First-principles data

| formula | space group | system | functional | remark | result | experiment |
|---|---|---|---|---|---|---|
| HfMg$_2$Pd$_2$ | I4/mmm | - | r2SCAN meta-GGA | - | atomic volume 17.9 Å^3/atom | - |
| H$_2$P$_2$Pt | Pbca | - | r2SCAN+rVV10 | without LO-TO splitting | top zone-centre optical mode 1972 1/cm | - |
| Ba$_2$Bi$_3$Cd$_2$Hg | Cmcm | - | r2SCAN+rVV10 | - | current spin polarization (I$_{maj}$ − I$_{min}$)/(I$_{maj}$ + I$_{min}$) 0.0 %; ω$_p$,max/ω$_p$,mid 1.2 | - |
| LiCl·6H$_2$O | C2 | - | r2SCAN+D3 | - | calculated E$_g$^dir 4.44 eV | - |
| LaMn2SiP | I4mm | - | r2SCAN meta-GGA | - | magnetic moment per atom 0.00 μ_B/atom | - |
| AgCuO$_4$ | Amm2 | - | PET-MAD-S 1.6 (machine-learned potential) | - | atomic volume 10.6 Å^3/atom | - |
| Zr3NbN4 | Pm-3m | - | PET-OMat-S (machine-learned potential) | - | E$_{form}$ -1.59 eV per atom | - |
| In2GaAlSb2As2 | Pm | 1 + 1 superlattice | DFT (PBE) | - | E$_{form}$ -0.18 eV per atom | - |
| nickel disulphide (NiS$_2$) | C2/m | - | DFT (PBE) | - | E$_{form}$ -0.24 eV per atom | NiS2 (Pa-3): formation enthalpy = -131.4 kJ/mol (298 K) |
| MnRhSi | P-62m | - | r2SCAN meta-GGA | - | maximum magnetic moment on an individual atom 3.77 μB; magnetisation μ$_{0M}$ 1.12 T; magnitude of the spin polarization at the Fermi level 21 %; energy of the lowest non-ferromagnetic order relative to the ferromagnetic state 110.2 meV per magnetic atom | - |
| GeMgO$_2$ | R-3m | - | DFT (PBEsol) | - | elastic stiffness coefficient c$_{33}$ 277.3 GPa; elastic stiffness coefficient c$_{44}$ 53.90 GPa; polycrystalline Poisson's ratio ν (Hill average) 0.300; polycrystalline longitudinal sound velocity 6.812 km/s; polycrystalline transverse sound velocity 3.643 km/s; Debye temperature derived from elastic moduli 540.3 K | - |
| vacancy-ordered double perovskite cesium chlorostannate | - | - | DFT (PBE) | - | atomic volume 34.5 Å^3/atom | volume = 30.78 Å³/atom (diffraction) |